compound & symmetry & case & functional & remark & result & measured \\
\hline
TcRb$_{2}$F$_{6}$ & P$\bar{3}$m1, no. 164 & - & r²SCAN & - & distance between the nearest technetium and fluorine atoms 1.94 Å; distance between the nearest rubidium and fluorine atoms 2.93 Å & - \\
AlSiCN & P3m1, no. 156 & absolute temperature 600 K & r²SCAN & - & lattice thermal conductivity (κ$_{l}$) along [100] 120 W/(m K); phonon thermal conductivity along b 120 W/(m K); κ$_{lat}$ (c axis) 84 W/(m K) & - \\
Co$_{2}$CrTi$_{3}$P$_{6}$O$_{24}$ & R3, no. 146 & - & r2SCAN+U & - & shear modulus 62.1 GPa; E-modulus 163 GPa; Poisson ratio (ν) 0.31; density 3.37 g/cm3; modulus of hydrostatic compression 143 GPa; universal anisotropy factor A$_{U}$ 0.11 & - \\
Fe3Ga4 & C2/m & - & r²SCAN & - & RMS atomic displacement (Fe, a axis, 298 K) 0.073 Å; root-mean-square displacement of iron atoms along b at 298 K 0.072 Å; root-mean-square displacement of iron along the c axis at 298 K 0.072 Å; RMS atomic displacement (Ga, a axis, 298 K) 0.090 Å; root-mean-square displacement of gallium atoms along b at 298 K 0.093 Å; root-mean-square displacement of gallium along the c axis at 298 K 0.093 Å & - \\
CoScSb & F$\bar{4}$3m, no. 216 & - & r²SCAN & - & B$_{0}$ 94 GPa & - \\
BaAuH3 & R3m & - & r2SCAN+rVV10 & - & formation enthalpy -0.42 eV per atom & - \\
Y$_{6}$Lu$_{5}$PbO$_{18}$ & Pm, no. 6 & - & r²SCAN & - & average volume per atom 14.7 Å3/atom & - \\
Fm-3m BaF2(111) on Pnnm InS(010) & - & - & r2SCAN+rVV10 with HSE06 band edges & - & valence band offset of BaF$_{2}$ with respect to InS -5.16 eV; conduction band offset of BaF$_{2}$ with respect to InS 1.78 eV & - \\
Pt$_{5}$Pr & P6/mmm, no. 191 & - & r²SCAN & - & Im ε$_{inter}$ at ħω = 0.5 eV 52; Im ε$_{inter}$ at ħω = 0.75 eV 40; Im ε$_{inter}$ at ħω = 1 eV 53; Im ε$_{inter}$ at ħω = 1.25 eV 38; Im ε$_{inter}$ at ħω = 1.5 eV 31; Im ε$_{inter}$ at ħω = 2 eV 25 & - \\
film of tetragonal InGaSb$_{2}$(001) [zincblende (100)] on orthorhombic SiS$_{2}$(010) & - & - & r2SCAN+rVV10 & - & work of separation 0.162 J m-2; minimum atom–atom distance between film and substrate 3.36 Å; interface dipole potential step ΔV 0.209 eV & - \\
AlBaSbSe$_{4}$ & P2$_{1}$/m, no. 11 & - & r2SCAN+rVV10 & - & elastic constant C$_{44}$ 10.9 GPa; elastic constant C$_{55}$ 21.4 GPa; elastic constant C$_{66}$ 7.1 GPa; elastic constant C$_{15}$ -9.2 GPa; elastic constant C$_{25}$ 0.7 GPa; elastic constant C$_{35}$ 7.6 GPa & - \\
Zn$_{2}$Rh$_{2}$Sr & I4/mmm, no. 139 & - & r²SCAN & - & density of states at the Fermi energy 0.41 per eV per atom & - \\
PuInSrO$_{6}$ & P$\bar{3}$1c, no. 163 & - & r²SCAN & - & magnetic moment 0.11 Bohr magnetons per atom & - \\
Ag2NiPdO4 & P2/m & - & r2SCAN+U & - & one-dimensional rms displacement of Ag atoms at 298 K 0.101 Å; one-dimensional rms displacement of Ni atoms at 298 K 0.079 Å; one-dimensional rms displacement of Pd atoms at 298 K 0.069 Å; one-dimensional rms displacement of O atoms at 298 K 0.084 Å & - \\
PtCuGa4 & P4/mmm & - & PET-OMat-S (machine-learned potential) & - & B$_{0}$ 84 GPa & - \\
Bi$_{6}$MgO$_{16}$S$_{2}$ & C2, no. 5 & - & r2SCAN with HSE06 band edges & - & p-type doping limit above the VBM 1.32 eV & - \\
Al$_{2}$ZnNi$_{5}$ & I4/mmm, no. 139 & - & r²SCAN & - & width of the energy range where the principal components of Re ε differ in sign 0.00 eV; mean ε2 over 800–2500 nm (interband only, no Drude term) 36 & - \\
ordered CuGa$_{0.5}$Al$_{0.5}$Te$_{2}$ & I$\bar{4}$, no. 82 & Cu$_\text{Ga}$, growth conditions most conducive to defect formation & r2SCAN+rVV10 with HSE06 band edges & further charges may be stable & E$_{form}$ at the VBM (q = -2) 1.61 eV & - \\
CuK$_{3}$Cs$_{2}$Sb$_{2}$ & R$\bar{3}$m, no. 166 & - & r2SCAN+rVV10 & - & convex hull distance ΔE$_{hull}$ 24 meV atom⁻¹; crystal binding energy relative to isolated atoms 2.26 eV per atom; density 3.80 g/cm3; energy of formation including the spin-orbit interaction -0.500 eV per atom & - \\
SnSc$_{8}$Sb$_{5}$ & I$\bar{4}$, no. 82 & - & r²SCAN & - & absolute local spin moment on Sc including SOC 0.42 μ_B; net spin moment with SOC 5.00 μB per formula unit & - \\
Be$_{3}$Mo & P6$_{3}$/mmc, no. 194 & - & r²SCAN & - & density 5.23 g/cm3; formation energy with respect to competing phases 187 meV atom⁻¹; crystal binding energy relative to isolated atoms 4.34 eV per atom; N(E$_{F}$) 0.53 per eV per atom & - \\
Ga$_{2}$Pt$_{2}$CoMnTi$_{2}$ & P$\bar{4}$m2, no. 115 & - & r²SCAN & - & Ti-3d N(E$_{F}$) per eV per Ti atom 1.03; Mn-3d N(E$_{F}$) per eV per Mn atom 1.52; Co-3d N(E$_{F}$) per eV per Co atom 0.16; Pt-5d N(E$_{F}$) per eV per Pt atom 0.34; Ga-4s N(E$_{F}$) per eV per Ga atom 0.028; Ga-4p N(E$_{F}$) per eV per Ga atom 0.20 & - \\
PdCoHf$_{4}$P$_{2}$ & Pm, no. 6 & - & r²SCAN & - & formation enthalpy -0.95 eV per atom & - \\
Ag$_{2}$Te$_{2}$Se & C2/m, no. 12 & - & GGA-PBEsol & - & average volume per atom 25.1 Å3/atom & - \\
In$_{2}$Se$_{2}$S & C2/m, no. 12 & - & r2SCAN with spin–orbit coupling & - & intrinsic thermopower at 900 K with a scattering rate proportional to the density of states -829 uV/K & - \\
ScAsO$_{3}$ & R3m, no. 160 & - & r²SCAN & signs depend on the cell's orientation & piezoelectric stress coefficient e$_{15}$ -0.64 C m⁻²; piezoelectric stress coefficient e$_{22}$ 0.43 C m⁻²; piezoelectric stress coefficient e$_{31}$ -0.48 C m⁻²; piezoelectric stress coefficient e$_{33}$ -0.31 C m⁻² & - \\
BiPbK & Imm2, no. 44 & - & HSE & - & theoretical E$_{g}$ (with SOC) 0.00 eV & - \\
Al$_{2}$Ca$_{3}$P$_{4}$ & C2/c, no. 15 & - & PBEsol, with the gap widened to HSE06's & - & ε$_{∞}$ (scissor-corrected to the HSE06 gap) 7.7; static dielectric constant with the band gap corrected to the HSE06 value 18.1 & - \\
Tl2GeO3 & Cmc21 & - & r2SCAN+rVV10 & - & B$_{0}$ 28 GPa & - \\
Al$_{0.0625}$Ga$_{0.9375}$N/Al$_{0.5}$Ga$_{0.5}$N interface on a (0001) GaN substrate & - & - & HSE06 with spin–orbit coupling & this method failed a lab check: barrier for holes & valence band offset of Al$_{0.0625}$Ga$_{0.9375}$N with respect to Al$_{0.5}$Ga$_{0.5}$N 0.284 eV & - \\
LaCa$_{8}$ & I4/mmm, no. 139 & - & r²SCAN & - & magnetic moment 0.00 Bohr magnetons per atom & - \\
stibnite-type Bi$_{2}$S$_{3}$ & - & - & r2SCAN+D3(BJ) & - & a-axis length 11.35 Å; lattice parameter b 3.981 Å; c-axis lattice parameter 11.07 Å; density 6.824 g/cm3; mean NN distance 2.654 Å; shortest S–neighbor distance in the first coordination shell 2.607 Å & a = 11.269, b = 3.972, c = 11.129 Å (diffraction, on the paper's own axes), density 6.78 g/cm³ (orthorhombic, 298 K) \\